formula; symmetry; system; functional; remark; result; experiment
Ca5Si2Bi; Fmmm; neutral Bi vacancy, 32-atom cell, from the pure elements; HSE06; doubtful: it includes the strain energy of another functional's geometry; E_form 3.28 eV; -
Au2Y3Si; P4/mmm; -; PET-MAD-S 1.6 (machine-learned potential); -; "single-crystal elastic constant C44 25.65 GPa; νH 0.364; speed of sound (longitudinal, polycrystalline) 3.575 km s⁻¹; transverse sound velocity vt of the polycrystalline aggregate 1.654 km s⁻¹; elastic Debye temperature θD 195.7 K"; -
BaSrCoPdN; Imma; -; PBEsol; -; heat of formation -0.48 eV per atom; -
CuTiSi; Pnma; -; derived from VASP (r2SCAN) and from the RPA on formation and cohesion (on r2SCAN's orbitals); -; shift in formation energy E_f on going from DFT to RPA 0.08 eV per atom; -
Pt7Sr2BaB2; R-3m; -; r2SCAN; -; "interband contribution to ε2 at 3 eV 9.6; interband contribution to ε2 at 5 eV 6.4"; -
B2 IrAl; Pm-3m; +2.25% biaxial strain in the (110) plane, other dimensions held; MACE-MPA-0 (machine-learned potential); without LO-TO splitting; top zone-centre optical mode 232 cm-1; -
AuPd4Fe; Pmmm; spins 90° spiral; PBEsol; -; ⟨dNN⟩ 2.670 Å; -
HfTiSe2Te2; Pm; +0.5% biaxial strain in the (100) plane; rVV10; without LO-TO splitting; top zone-centre optical mode 248 cm-1; -
Zn2MgO3; P3m1; +4.5% biaxial strain in the (0001) plane; LMBJ; -; calculated direct gap Eg,dir 3.145 eV; Zn2MgO3 (alloy, P63mc): band gap 3.99 eV (film, optical transmission)
AlMg2; P-62m; -; r2SCAN; -; "reflectance at a wavelength of 450 nm 85 %; reflectance at a wavelength of 550 nm 84 %; reflectance at a wavelength of 633 nm 84 %; reflectance at a wavelength of 650 nm 84 %"; -
AlScSi; Cmcm; -; HSE06; -; elastic Debye temperature θD 615.4 K; -
Hg3STe2; Cmc2_1; (100)-oriented surface, 6.7 Å film; PBEsol; -; surface electron affinity (EA) 4.22 eV; -
LaPdPb; P-62m; -; PBEsol + spin-orbit coupling; -; "resistivity temperature coefficient α at room temperature 0.34 % per K; specific electrical resistance at 77 K 11 μΩ·cm; 8 nm wire resistivity at room temperature along the best of three axes 48 μΩ·cm; current-weighted carrier mean free path ℓ (300 K) 9.0 nm; Drude lifetime τD at room temperature 21 fs; electronic thermal conductivity from the Wiedemann–Franz law at room temperature 15 W/m·K"; -
AmRbCl6; C2/m; -; r2SCAN+rVV10; -; absolute local spin moment on Am including SOC 4.46 Bohr magnetons; -
Zr10In3Sb3; Fmm2; -; r2SCAN; -; net spin moment 0.00 μ_B/atom; -
Sn4AgIr; P4/mmm; -; r2SCAN; -; "density of electronic states g(E) within roughly 0.2 eV on either side of the Fermi level 0.361 states/eV per atom; direction-averaged ωp 5.406 eV; intraband plasma frequency ωp (E ∥ ab) 5.087 eV; orientation-averaged ρλ product 14.63 10⁻¹⁶ Ω m²; ρ0λ within the basal plane 17.17 10⁻¹⁶ Ω m²; ρ0 × λ (∥ c) 11.29 10⁻¹⁶ Ω m²"; -
InAl3As4; P-43m; at 3 GPa; BLYP; without LO-TO splitting; top zone-centre optical mode 357 cm-1; -
Ga2GeBr8; C2/m; -; rev-vdW-DF2; -; heat of formation -0.73 eV per atom; -
SnCuTi4C2; P-6m2; -; r2SCAN; -; "unscreened free-carrier plasma energy ħω_p 3.49 eV; smallest eigenvalue of the unscreened plasma frequency tensor 2.43 eV; energy of the lowest plasmon mode 15.60 eV; solar-weighted absorptance of an optically thick sample 47 %; T_vis of a 10 nm film 28 %; energy width ΔE of the hyperbolic window 0.00 eV"; -
Bi2O6Se; Ccce; (011)-oriented surface, outermost layer O, subsurface Bi, from the bulk band edges; r2SCAN; -; surface electron affinity (EA) 3.99 eV; -
MnAu4Zn7; P-1; -; r2SCAN; -; bulk resistivity times mean free path along the axis where the product is largest 22.2 ×10⁻¹⁶ Ω m²; -
Am2Sn2O7; Fd-3m; -; r2SCAN; -; "average Am Bader charge 2.11 e; average Sn Bader charge 2.57 e; average O Bader charge -1.34 e"; -
C10H14CuIS2; C2/m; -; r2SCAN+rVV10 shifted to the HSE06 gap; -; "long-wavelength index of refraction 1.83; optical dielectric constant 3.35; n at 589 nm 1.88; zero-frequency electronic birefringence Δn(0) 0.158; optical birefringence at 589 nm 0.187; reciprocal dispersive power 21"; -
Ga8As7P; F-43m; vacant Ga site, site 16e at 0.13 0.13 0.13; r2SCAN with HSE06 band edges; -; "E(2-/3-) - E_VBM 0.73 eV; E_CBM - E(2-/3-) 0.76 eV"; -
In2Mg2Te5; P-3m1; -; r2SCAN+rVV10; -; bulk modulus B 30 GPa; -
SrNi2(PO4)2·2H2O; C2/m; -; HSE06; -; largest sphere-integrated Ni moment magnitude 1.73 Bohr magnetons; -
Ti5GeSb2; I4/mcm; -; r2SCAN; -; volume 17.5 A^3/atom; -
Fm-3m InTe(100) on I4/mcm Mo5Si3(100); -; -; r2SCAN+rVV10; -; "interfacial work of separation 1.95 J m-2; shortest interatomic distance across the interface 2.71 Å; contact potential difference 0.110 eV"; -
Si7C; I-42m; -; PBEsol; without LO-TO splitting; top zone-centre optical mode 696 cm-1; -
Ba2BN2Cl; R-3m; -; r2SCAN; -; "lowest optical phonon frequency at Γ (imaginary shown as negative) 40.23 cm-1; lattice thermal conductivity at room temperature, averaged over x, y and z 3.148 W/m·K; lattice thermal conductivity κ⊥ (normal to c) at room temperature 3.873 W/m·K; c-axis κ_lat at room temperature 1.697 W/m·K; directionally averaged lattice thermal conductivity at room temperature without isotope scattering 3.171 W/m·K"; -
TiCrCa2O6; P2_1/c; -; r2SCAN+U; -; "electron effective mass in a direction tilted 4 degrees from the c axis 7.3 mₑ; conduction-band effective mass along b 16 mₑ; electron effective mass m* along a direction tilted 4° from the reciprocal axis a* 32 mₑ"; -
SnTiSb; Fddd; -; r2SCAN; -; total DOS at the Fermi energy calculated with SOC 0.52 per eV per atom; -